First-principles data

HSEsol gives schreibersite (Fe$_3$P) a site-resolved spin magnetic moment of Fe of 3.01 Bohr magnetons. Experimentally, Fe3P (I-4) has an ordered moment of 1.25 μB (Fe3P type, for Fe, Fe(III) site, neutron diffraction).
LAK predicts that CuFeSe2 (space group P-42m) has a site-resolved spin magnetic moment of Fe of 3.50 Bohr magnetons.
revPBE predicts that FeV2O4 (space group Fd-3m) has a site-resolved spin magnetic moment of Fe of 3.18 Bohr magnetons and a site-resolved spin magnetic moment of V of 1.53 Bohr magnetons. In the lab, FeV2O4 (Fd-3m) shows an ordered moment of 0.85 μB (spinel, for V).